With DFT-PBEsol, we obtain for Zr₃Bi₂ (space group R3̄m, no. 166) a lowest zone-centre optic mode frequency (negative when imaginary) of 47.82 1/cm.
With r2SCAN+rVV10, we obtain for Sn3IrS8 (space group R-3m) a bare Drude plasma energy of 1.66 eV, a minimum unscreened plasma energy over polarizations of 1.22 eV, a lowest plasmon energy of 19.49 eV, an opaque-surface solar absorptance α_sol of 74 %, a VLT (10 nm film) of 70 % and a spectral width of the hyperbolic regime of 0.29 eV.
With DFT-r2SCAN, we obtain for Zn2SSe (space group I-42d) an electron band mass of 0.16 mₑ.
Calculations on a La dopant on a Sr site (La_Sr) in Ba₃Sr₃Sb₂N₂ (space group P6₃/mmc, no. 194) (defect formation energy minimized over growth conditions) with r2SCAN+rVV10 with HSE06 band edges (remark: further charges may be stable) yield a formation energy (charge +1, Fermi level at VBM) of -0.66 eV and a formation energy (charge 0, Fermi level at VBM) of 0.68 eV.
With DFT-r2SCAN, we obtain for a (103)-oriented CeRu₂Si₂ surface (space group I4/mmm, no. 139) (top layer Ru, then Si) a surface energy σ of 1.7 J m-2.
With DFT-HSE06, we obtain for ordered PdIn₀.₅Al₀.₅ (space group P4/mmm, no. 123) an incompressibility of 141 GPa.
With DFT-r2SCAN, we obtain for SrYScTe₄ (space group P2/m, no. 10) a theoretical density of 4.97 g/cm³, an E_hull (compound itself excluded from the hull) of 28 meV per atom and a cohesion energy of 4.39 eV per atom.
Calculations on AcCoC₂ (space group P4₁, no. 76) (temperature: 300) with Boltzmann equation in r2SCAN+rVV10 yield an isotropic average of the lattice thermal conductivity tensor at room temperature (Boltzmann transport, r2SCAN meta-GGA) of 10.71 W m⁻¹ K⁻¹, a lattice thermal conductivity along the least conductive direction at room temperature (BTE, r2SCAN) of 9.43 W m⁻¹ K⁻¹, an anisotropy factor κ_lat(max)/κ_lat(min) at room temperature from the BTE with the r2SCAN meta-GGA of 1.20, a mean ratio of phonon line width to phonon frequency at room temperature (DFT-BTE, r2SCAN) of 1.02 % and a coherence fraction κC/(κP + κC) at room temperature from r2SCAN BTE calculations of 1.29 %.
With DFT-r2SCAN, we obtain for Rb2Pb(OH)6 (space group R-3) a main component Vzz of the EFG tensor at O of -11.2 ×10²¹ V/m², a (Vxx − Vyy)/Vzz at the O site of 0.86, an abs(CQ) for O of 6.96 MHz, a highest NQR transition frequency for O of 1.88 MHz, a main component Vzz of the EFG tensor at H of 3.70 ×10²¹ V/m² and a (Vxx − Vyy)/Vzz at the H site of 0.05.
With DFT-r2SCAN, we obtain for CdPdF₄ (space group I4/mcm, no. 140) an electron band mass of 2.80 mₑ.
With sX-LDA, we obtain for PbCdSn₂Se₄ (space group Pmmm, no. 47) a cell volume per atom of 26 Å^3/atom.
With DFT-r2SCAN, we obtain for ordered Sr₀.₇₅Ca₀.₂₅Ge₂ (space group R32, no. 155) a shear modulus of 22 GPa and a Young's modulus of 57 GPa.
Calculations on Al₂B₃N₅ (space group I4̄m2, no. 119) (pressurized to 8 GPa) with DFT-PBEsol yield a static dielectric constant of 9.
With DFT-r2SCAN, we obtain for a (32̄1̄2)-oriented Sr₆YSc(BO₃)₆ surface (space group R3̄, no. 148) a surface energy σ of 0.9 J m-2.
Calculations on a tetragonal Ta₂Ni(110)/cubic MgPd(110) junction with r2SCAN+rVV10 yield an interface separation energy of 3.55 J m-2, a minimum interfacial distance of 2.58 angstrom and a contact potential difference (CPD) of -0.24 eV.
With r2SCAN+rVV10, we obtain for ZrS₂Br₂ (space group P1̄, no. 2) a hull distance of 0.0 meV per atom, a cohesion energy of 4.39 eV per atom and a theoretical density of 3.98 g/cm³.
With DFT-r2SCAN, we obtain for CaC₂-III (space group C2/m, no. 12) a wavenumber of the most intense infrared band of 252 1/cm, an absolute infrared intensity of the most intense band of 354 km/mol, an infrared intensity sum of 1016 km/mol and a highest LO frequency of the IR-active modes of 417 1/cm.
Calculations on Lu₄Zr₃O₁₂ (space group P1̄, no. 2) with DFT-r2SCAN yield a bulk-to-shear modulus ratio of 2.16, a longitudinal acoustic velocity of 5.97 km/s, a shear-wave speed cs of 3.20 km/s, a mean sound speed of 3.57 km/s, a Debye temperature θD of 455 K and an amorphous limit of the lattice thermal conductivity of 1.3 W m⁻¹ K⁻¹.
With optB88-vdW, we obtain for a (010)-oriented Ta₅Pd surface (space group Cmmm, no. 65) (20.2 Å thick film) a work function of 4.3 eV.
With DFT-r2SCAN, we obtain for Ti₂Pd₃ (space group C2/m, no. 12) a cell volume per atom of 15 Å^3/atom. In the lab, Ti2Pd3 (Cmcm) shows a volume of 15.33 Å³/atom (diffraction).
With r2SCAN+rVV10, we obtain for C₂H₆O₆Zn (space group P2₁/c, no. 14) a ΔEf of -1.1 eV per atom.
Calculations on MgCd(CN₂)₂ (space group R3̄m, no. 166) with DFT-HSE06 yield a computed VBM–CBM gap of 4.3 eV.
With r2SCAN+rVV10, we obtain for CsCl₄F (space group C2/m, no. 12) an average Cs Bader charge of 0.91 e, an average Cl Bader charge of -0.06 e and an average F Bader charge of -0.66 e.
Calculations on Ti₂ZnN MAX phase with DFT-r2SCAN yield an incompressibility of 153 GPa.
With r2SCAN+rVV10, we obtain for a vertical PbFI/MoSSe heterostructure of monolayers an adhesion energy of 12.85 meV/Å², a van der Waals gap of 3.681 angstrom and an interface dipole barrier of -0.079 eV.
With r2SCAN+rVV10, we obtain for C₁₀H₉BrRu (space group P2₁/m, no. 11) a hull distance of 219 meV per atom, a cohesion energy of 5.01 eV per atom and a theoretical density of 2.42 g/cm³.
With rigid-ion Morse (force field), we obtain for K2NiF4-type Ca2GeO4 (space group I4/mmm) (+1.5% biaxial strain in the (001) plane) an E_strained − E_unstrained of 3.958 meV per atom and a mean in-plane stress σ∥ (positive = tensile) of 3.484 GPa.
Calculations on Sc₃Ni₃LiZn₂Al₃ (space group Imm2, no. 44) with DFT-PBEsol yield a vL (polycrystal) of 5.944 km/s, a shear sound speed (polycrystalline) of 3.206 km/s and a Debye temperature from elastic constants of 438.6 K.
Calculations on CaZn₂F₆ (space group P3̄1m, no. 162) with DFT-r2SCAN yield a m* of holes parallel to the (001) plane of 4.0 mₑ and a hole eff. mass (c direction) of 19 mₑ.
Calculations on Ni₂Cu (space group P3̄m1, no. 164) with r2SCAN+rVV10 yield a net magnetization of 0.4 Bohr magnetons per atom.
Calculations on NaLa₂Y (space group R3̄m, no. 166) with DFT-r2SCAN yield a highest magnetic moment on any atom of 0.18 μ_B, a magnetic polarization J of 0.00 T, an absolute value of the spin polarization at EF of 0.00 % and a FM stabilisation energy against the most favourable competing order of -48.5 meV per magnetic atom.
Calculations on BaAgZr2F11 (space group I41/a) with DFT-r2SCAN yield a hull distance of 0.0 meV per atom, a cohesion energy of 5.48 eV per atom and a theoretical density of 5.16 g/cm³.